DFT results

crystal, space group, case, observed, theory, remark, result
sphalerite zinc selenide, -, external pressure of 2 GPa, "ZnSe (zincblende, F-43m) at ambient pressure: hole mass = 0.6 m_e (300 K)", mBJ, -, hole effective mass mh* harmonically averaged over directions 0.396 m0
Tl2CdCl4, I4/mmm, -, -, vdW-DF2, doubtful, hole effective mass mh* harmonically averaged over directions 0.814 m0
ordered In0.625Ga0.125Al0.25N, "Cm, #8", -, -, r2SCAN, -, hole effective mass mh* harmonically averaged over directions 0.378 m0
ordered Ge0.5Si0.5C, "P-4m2, #115", uniaxially strained by +0.5% along [001], -, GFN1-xTB (tight binding), -, "hole effective mass mh* harmonically averaged over directions 0.651 m0; total energy per atom referenced to zero strain 0.210 meV per atom; uniaxial stress (+ tensile, − compressive) 1.166 GPa"
B2NP, "P-4m2, #115", -, -, rSCAN, -, hole effective mass mh* harmonically averaged over directions 0.279 m0
CNaOP, "R3m, #160", -, -, PBEsol, -, hole effective mass mh* harmonically averaged over directions 1.270 m0
wurtzite beryllium oxide, "P63mc, #186", external pressure of 3 GPa, -, LDA, -, hole effective mass mh* harmonically averaged over directions 1.053 m0
antifluorite lithium selenide, -, "+1.5% (001) biaxial strain, out-of-plane dimension fixed", -, PBEsol, -, hole effective mass mh* harmonically averaged over directions 0.567 m0; total energy per atom referenced to zero strain 2.028 meV per atom; mean biaxial stress (tension positive) 1.235 GPa
ZB indium phosphide, -, uniaxially strained by -1.2% along [111], unstrained InP (F-43m): hole mass = 0.64 m_e (weighted average), PBE+D3(BJ), -, hole effective mass mh* harmonically averaged over directions 0.125 m0
ordered AlP0.5As0.5, "P3m1, #156", "+2.4% (11-20) biaxial strain, out-of-plane dimension fixed", -, PBEsol, -, hole effective mass mh* harmonically averaged over directions 0.300 m0; total energy per atom referenced to zero strain 13.92 meV per atom; mean biaxial stress (tension positive) 4.156 GPa
NaCl-type calcium sulfide, -, uniaxially strained by -1% along [001], -, WC, -, hole effective mass mh* harmonically averaged over directions 0.470 m0
NbO5Sb, "Cc, #9", -, -, optB88-vdW, -, hole effective mass mh* harmonically averaged over directions 3.479 m0
InBN2, P-4m2, -, -, LDA, -, hole effective mass mh* harmonically averaged over directions 0.334 m0; modulus of rigidity (Hill average) 119.6 GPa; VRH Young's modulus 306.2 GPa; c11 419.2 GPa; c12 78.43 GPa
B2GaN2P, "I-4m2, #119", +3.6% isotropic strain within the (001) plane, -, PBEsol, -, hole effective mass mh* harmonically averaged over directions 0.357 m0; modulus of rigidity (Hill average) 136.7 GPa; VRH Young's modulus 326.2 GPa; c11 374.3 GPa; c12 25.38 GPa
lead bromide (PbBr2), "P42/mnm, #136", -1% isotropic strain within the (001) plane, -, PBEsol, -, hole effective mass mh* harmonically averaged over directions 1.237 m0; total energy per atom referenced to zero strain 0.786 meV per atom; mean biaxial stress (tension positive) -0.294 GPa
cubic cesium lead bromide, "Pm-3m, #221", external pressure of 1.5 GPa, "CsPbBr3 (Pnma) at ambient pressure: hole mass = 0.24 m_e (single crystal, angle-resolved photoelectron spectroscopy)", revPBE+SOC, -, hole effective mass mh* harmonically averaged over directions 0.119 m0
zinc silicon nitride (ZnSiN2), "P3m1, #156", -2% isotropic strain within the (0001) plane, -, mBJ, -, hole effective mass mh* harmonically averaged over directions 0.858 m0
AlGa2N3, "P3m1, #156", -, -, LDA, -, hole effective mass mh* harmonically averaged over directions 0.474 m0
ordered InSe0.25S0.75, "P1, #1", +1.5% isotropic strain within the (001) plane, -, r2SCAN+D3(BJ), -, hole effective mass mh* harmonically averaged over directions 0.409 m0; total energy per atom referenced to zero strain 1.876 meV per atom; mean biaxial stress (tension positive) 0.848 GPa
AgS2Sc, "P3m1, #156", -, -, SCAN, -, hole effective mass mh* harmonically averaged over directions 0.486 m0
ordered W0.75Mo0.25S2, "Imm2, #44", "uniaxial strain ∥ [100]: -3%, transverse dimensions constant", -, PBE+D3(BJ), -, "hole effective mass mh* harmonically averaged over directions 0.710 m0; total energy per atom referenced to zero strain 13.46 meV per atom; uniaxial stress (+ tensile, − compressive) -8.414 GPa"
AlAs2B, "P-4m2, #115", "+2% (001) biaxial strain, out-of-plane dimension fixed", -, WC, -, hole effective mass mh* harmonically averaged over directions 0.204 m0
ordered W0.5Mo0.5Se2, -, "sheet, strained +3% along both in-plane axes", -, PBE, -, hole effective mass mh* harmonically averaged over directions 0.663 m0
AlAsGa5P5, "Cm, #8", external pressure of 1 GPa, -, r2SCAN+rVV10, -, hole effective mass mh* harmonically averaged over directions 0.254 m0